When Zr2NbGe (space group P4/mmm) is calculated with r²SCAN, the calculated band gap is 0.00 eV.

We ran WC on Ba3SrSn2S8 (space group C2) and found that its calculated band gap is 2.42 eV.

We ran r²SCAN on CsBi4F13 (space group I-4) and found that its calculated band gap is 5.61 eV.

We ran GW (G0W0 from HSE06) on Sr4OSe3 (space group P4/mmm) and found that its calculated band gap is 3.62 eV.

We ran HSE06 on RbMoCl6 (space group Cm) and found that its calculated band gap is 1.49 eV.

We ran r²SCAN on Sc2CuSi2 (space group C2/m) and found that its calculated band gap is 0.00 eV.

When FrCoO2 (space group Cmcm) is calculated with HSE06, the calculated band gap is 3.76 eV.

We ran HISS on the (110) Y3PdCu2 surface (space group P4/mmm) (4.9 Å film) and found that its calculated band gap is 0.00 eV.

When cuprite (cuprous oxide) (+2.25% uniaxial strain along [111], other dimensions held) is calculated with HSE06, the calculated band gap is 1.98 eV. Experimentally, unstrained Cu2O (Pn-3m) has a band gap of 2.1 eV (298 K).

When a random solid solution of Sn0.371Zn0.629Se (space group F-43m) is calculated with HSE06 (remark: The cell didn't keep the structure that is given, since its atoms moved up to 2.2 Å from their sites, so its values are those of a distorted form), the calculated band gap is 1.55 eV.

We ran GW (G0W0 from r²SCAN) on wurtzite-stannite Ag2ZnGeS4 and found that its calculated band gap is 2.00 eV. Experimentally, Ag2ZnGeS4 (tetragonal, I-42m) has a band gap of 2.5 eV.

When CsLiIn2I8 (space group P-3) is calculated with r²SCAN+rVV10, the calculated band gap is 2.81 eV.

When Cu2CdGeTe3S (space group Cm) is calculated with HSE06+D3, the calculated band gap is 0.90 eV.

When lutetium tantalate (LuTaO4) (space group Cmc21) is calculated with HSE06, the calculated band gap is 5.10 eV.

When La2YSb3 (space group C2/m) is calculated with r²SCAN+rVV10, the calculated band gap is 0.00 eV.

When ordered In0.5Ga0.5F2 (space group Cmcm) is calculated with HSE06, the calculated band gap is 3.66 eV.

When CaZnAl3 (space group I-4m2) is calculated with r²SCAN, the calculated band gap is 0.00 eV.

When CoAg4Cu3 (space group P3m1) (-1.5% biaxial strain in the (10-10) plane) is calculated with PBEsol, the calculated band gap is 0.00 eV.

We ran r²SCAN on Mn2SiSe4 (space group Pnma) and found that its calculated band gap is 1.09 eV.

We ran MGGAC on KZn2BO3Cl2 (space group R32) (-0.75% biaxial strain in the (0001) plane) and found that its calculated band gap is 4.64 eV. Experimentally, unstrained KZn2BO3Cl2 (R32) has an optical gap of 6.39 eV (UV absorption).

When Sn4SSe7 (space group P3m1) (on the lattice of Pt4SSe7) is calculated with HSE06+D3(BJ) (remark: doubtful), the calculated band gap is 0.23 eV.

When FeIrBr6 (space group P-31c) is calculated with HSE06, the calculated band gap is 1.88 eV.

We ran HSE06 on lithium orthovanadate (Li3VO4) (space group P-43m) and found that its calculated band gap is 5.51 eV. As measured, Li3VO4 (Pmn21) has an optical gap of 3.87 eV (single crystal, UV-visible transmission edge).

We ran PBEsol+SOC on Pt2B (space group P63/mmc) (+1.5% biaxial strain in the (0001) plane) and found that its calculated band gap is 0.00 eV.